{"compound": "BaFeON", "space_group": "#64", "method": "DFT-r2SCAN", "ρ_calc [g cm⁻³]": 5.73, "formation energy with respect to competing phases [meV/atom]": 32, "cohesive energy [eV per atom]": 5.00}
{"compound": "WO₃", "space_group": "#161", "method": "r2SCAN+rVV10", "ε_s": 39, "measured": "WO3 (P21/c): static permittivity = 300"}
{"compound": "Y₂MgPd₂", "space_group": "#127", "method": "DFT-PBE", "E_f [eV per atom]": -0.8}
{"compound": "CaHfF₆", "space_group": "#163", "method": "DFT-r2SCAN", "ρ_calc [g cm⁻³]": 4.27, "cohesive energy [eV per atom]": 5.84}
{"compound": "AlB2-type YB₂", "space_group": "#191", "system": "under biaxial strain of -1.5% in the (10-10) plane", "method": "WC", "volume [Å³/atom]": 12, "measured": "unstrained YB2 (P6/mmm): volume = 12.12 Å³/atom (diffraction)"}
{"compound": "RbAlSi2Te6", "space_group": "P1", "method": "r2SCAN+rVV10", "ρ_calc [g cm⁻³]": 4.54, "formation energy with respect to competing phases [meV/atom]": -17, "cohesive energy [eV per atom]": 3.38}
{"compound": "Sr₂P₂Se₆", "space_group": "#14", "method": "r2SCAN+rVV10", "ρ_calc [g cm⁻³]": 4.43, "formation energy with respect to competing phases [meV/atom]": -154, "cohesive energy [eV per atom]": 3.86}
{"compound": "SrMg₂Bi₂", "space_group": "#164", "method": "TASK", "theoretical bandgap energy [eV]": 2.1}
{"compound": "B1 LiCl", "system": "under 4 GPa pressure", "method": "DFT-PBE", "reciprocal of the direction-averaged inverse hole effective mass [m0]": 1.249}
{"compound": "cubic Laves phase ZrCo₂", "system": "keeping the ZrCr₂ lattice", "method": "RPBE", "net magnetization [μB per atom]": 0.5}
{"compound": "β-Sn", "method": "GFN1-xTB (tight binding)", "volume [Å³/atom]": 22, "measured": "volume = 27.05 Å³/atom (diffraction)"}
{"compound": "Ni3CdBiS2", "space_group": "R-3m", "method": "DFT-PBEsol", "resistivity of a square wire of width 8 nm at room temperature [μΩ cm]": 29.3}
{"compound": "ordered K₀.₅Na₀.₅LiSe", "space_group": "#99", "method": "DFT-PBE", "shear modulus (VRH average) [GPa]": 13.56, "VRH Young's modulus [GPa]": 34.19, "C11 [GPa]": 54.95, "C12 [GPa]": 7.70, "C13 [GPa]": 17.99}
{"compound": "Sr₅Sb₂O₂", "space_group": "#55", "method": "r2SCAN+rVV10", "E_f [eV per atom]": -2.1}
{"compound": "AlB2-type TaB₂", "space_group": "#191", "system": "-1.2% uniaxial deformation along [11-20]", "method": "PET-MAD-S 1.6 (machine-learned potential)", "volume [Å³/atom]": 9, "measured": "unstrained TaB2 (P6/mmm): volume = 8.93 Å³/atom (diffraction)"}
{"compound": "Cs₂RbCaCl₅", "space_group": "#26", "method": "r2SCAN+rVV10", "ρ_calc [g cm⁻³]": 2.90, "formation energy with respect to competing phases [meV/atom]": 34, "cohesive energy [eV per atom]": 3.73}